DFT results

When löllingite-type RuAs2 ((100)-plane biaxial strain: -1.5%) is calculated with GGA-PBEsol, the lowest ω_opt(Γ) (< 0 if imaginary) is 128.2 cm⁻¹, the orientation-averaged phonon thermal conductivity at 300 K is 38.49 W/m-K and the directionally averaged lattice thermal conductivity at 300 K without isotope scattering is 40.76 W/m-K. In experiments on unstrained RuAs2 (Pnnm), the thermal conductivity is 16 W/(m K) (polycrystal, 295 K, laser flash).
We ran r2SCAN+rVV10 on ordered W0.5Mo0.5Te2 (Pmma) and found that its atomic volume is 25.7 Å^3/atom.
We ran HSE06 hybrid DFT on NaTl3Se4 (P4/nbm) and found that its computed min. direct gap is 1.48 eV.
We ran r2SCAN+rVV10 on Th2C15 (C2/m) (no spin) and found that its atomic volume is 11.0 Å^3/atom.
We ran PBE+D3(BJ) on a sheet of rhombohedral WS2 (layer count 3) and found that its cleavage energy is 0.58 J/m2.
When Zr3Ni (Cmcm) is calculated with GGA-PBEsol, the ρ(300 K) for 8 nm × 8 nm wire is 71.6 μΩ·cm.
We ran GLLB-SC on CdHgZnTe3 (Imm2) ((001)-plane biaxial strain: +1.5%) and found that its hole effective mass (harmonic mean over directions) is 0.114 mₑ.
When Fe2Pt3PdNi2 (Pmm2) is calculated with r2SCAN meta-GGA (remark: doubtful: it includes the strain energy of another functional's geometry), the ΔH_f is -0.24 eV/atom.